Calculated properties

Compound & Symmetry & Case & Method & Remark & Result & experiment \\
\hline
orthorhombic Li₂MgBr₄ & No. 65 & +1.5% shear strain between [100] and [001] & PBE0 & - & frequency of the lowest Γ-point optical mode (negative values denote imaginary frequencies) 61.31 1/cm & - \\
tetragonal Mg₂NF(001) & No. 141 & terminated by Mg over NF & r²SCAN & - & energy separation of unfilled surface states below the conduction-band bottom 0.32 eV; isotropic surface stress f (tensile positive) 2.0 N/m & - \\
KHgBC3N3Cl & P21/c & - & r²SCAN & - & NN C–N separation 1.16 Å; NN B–C separation 1.56 Å; NN Hg–B separation 2.19 Å; NN Hg–Cl separation 2.39 Å; NN K–N separation 2.89 Å & - \\
Fe4CoGa5 & P4/mmm & - & PBEsol & - & density of states within about 0.2 eV of the Fermi energy 0.968 states/eV per atom; spin polarization near the Fermi level -69.06 %; highest spin moment of any atom 0.762 μ_B & - \\
CeCu2Si2 & I4/mmm & - & r²SCAN & - & cell length a 4.066 Å; c-axis length 9.748 Å; ρ 6.663 g/cm³; mean nearest-neighbour (NN) spacing 2.522 Å; shortest Cu–X distance (X in the first shell) 2.391 Å; maximum distance from Cu to its first-shell neighbors 2.391 Å & a = 4.094, c = 9.93 Å (ThCr2Si2 type, 298 K) \\
hexagonal Fe₃Si & No. 194 & - & MVS & - & density of states within about 0.4 eV of the Fermi energy 0.640 states/eV per atom; spin polarization near the Fermi level -41.65 %; highest spin moment of any atom 2.472 μ_B & Fe3Si (DO3 ordered, Fm-3m): ordered moment 1.35 μB (for Fe, polarized neutron diffraction) \\
tetragonal CsEuAg₂Te₄ & No. 99 & - & r²SCAN+rVV10 & - & europium electric field gradient (V_zz) 2.28 ×10²¹ V/m²; EFG asymmetry parameter η at the Eu site 0.00; modulus of the europium nuclear quadrupole coupling e²Qq/h 49.7 MHz; highest Eu NQR frequency 14.9 MHz & - \\
monoclinic CaLaMnNbO₆(111) & No. 7 & - & r²SCAN+U & - & surface energy γ 1.19 J m-2 & - \\
tetragonal MgZnTe₂ & No. 115 & Li dopant on a Mg site, in the growth that favours it most & r²SCAN+rVV10 with HSE06 band edges & further charges may be stable & E_form at the VBM (q = 0) 0.97 eV; E_form at the VBM (q = -1) 1.35 eV & - \\
hexagonal ZrTiCSe & No. 186 & - & r²SCAN & - & ε_2^inter(3 eV) 8.9; ε_2^inter(5 eV) 13 & - \\
Y3PdIn3Ge2 & P-62m & - & r²SCAN & - & B_0 82 GPa & - \\
W3Mo2Ru & P4/mmm & - & TPSS & - & average volume per atom 15.4 Å³ per atom & - \\
Cs2AgTaS4 & Fddd & - & r²SCAN+rVV10 & - & elastic stiffness C11 62.8 GPa; elastic stiffness C12 13.0 GPa; elastic stiffness C13 7.8 GPa; elastic stiffness C22 25.4 GPa; elastic stiffness C23 12.3 GPa; elastic stiffness C33 26.5 GPa & - \\
tetragonal PtS & - & - & r²SCAN & - & phonon frequency ω of the mode with the highest Raman intensity 318 1/cm; Raman peak area percent (strongest line) 89; scattering efficiency per unit path length and solid angle of the strongest Raman peak 820 ×10⁻⁹ per cm per sr; differential Raman cross section per unit volume summed over all lines 930 ×10⁻⁹ per cm per sr; average ion-clamped dielectric constant 12.83 & - \\
Ag3Au12Al & P4/mmm & - & r²SCAN & - & interband ε_2 averaged over 800–2500 nm 26 & - \\
tetragonal BaSr₃Ni & No. 107 & - & r²SCAN+rVV10 & - & shear elastic modulus 10.1 GPa; Young's modulus E 24.6 GPa; ν 0.22; ρ 3.38 g/cm³; bulk modulus −V(∂P/∂V) 14.5 GPa; universal elastic anisotropy index 0.14 & - \\
monoclinic Ba₃Si₂As₄ & No. 15 & Sn dopant on an As site, site 8f at 0.25 0.2 0.29 & r²SCAN+rVV10 with HSE06 band edges & further charges may be stable & (3+/+) level relative to the valence band maximum 0.14 eV; (3+/+) level's depth below the conduction band minimum 1.19 eV; (+/0) level relative to the valence band maximum 0.44 eV; (+/0) level's depth below the conduction band minimum 0.88 eV; (0/−) level relative to the valence band maximum 1.00 eV; (0/−) level's depth below the conduction band minimum 0.32 eV & - \\
monoclinic KYb(BH₄)₄ & No. 15 & - & r²SCAN & - & elastic stiffness C11 16.0 GPa; elastic stiffness C12 2.5 GPa; elastic stiffness C13 5.2 GPa; elastic stiffness C22 11.0 GPa; elastic stiffness C23 1.8 GPa; elastic stiffness C33 10.3 GPa & - \\
Ba2InNbO6 & Fm-3m & Nb on In's site & r²SCAN with HSE06 band edges & further charges may be stable & no. of unpaired e⁻ (charge +2) 0.00; no. of unpaired e⁻ (charge +1) 1; no. of unpaired e⁻ (charge 0) 2; no. of unpaired e⁻ (charge -1) 3 & - \\
hexagonal Sc₂Os₃Si & No. 194 & - & Meep, on r²SCAN & - & polarization extinction ratio (PER) of the wire grid at 365 nm 32.5 dB; WGP transmission T (λ = 365 nm) 66 % & - \\
tetragonal ZrRh₄Al₅ & No. 123 & - & r²SCAN & - & ε_2^inter(3 eV) 11; ε_2^inter(5 eV) 6.6 & - \\
tetragonal PdIn₆ & No. 123 & - & SOGGA & - & average volume per atom 23.6 Å³ per atom & - \\
NaIrIn5 & P4/mmm & - & r²SCAN & - & sodium electric field gradient (V_zz) 0.19 ×10²¹ V/m²; EFG asymmetry parameter η at the Na site 0.00; modulus of the sodium nuclear quadrupole coupling e²Qq/h 0.470 MHz; highest Na NQR frequency 0.235 MHz & - \\
rhombohedral Nb₂CSb₂ & No. 166 & - & r²SCAN+rVV10 & - & ε_2^inter(3 eV) 20; ε_2^inter(5 eV) 7.8 & - \\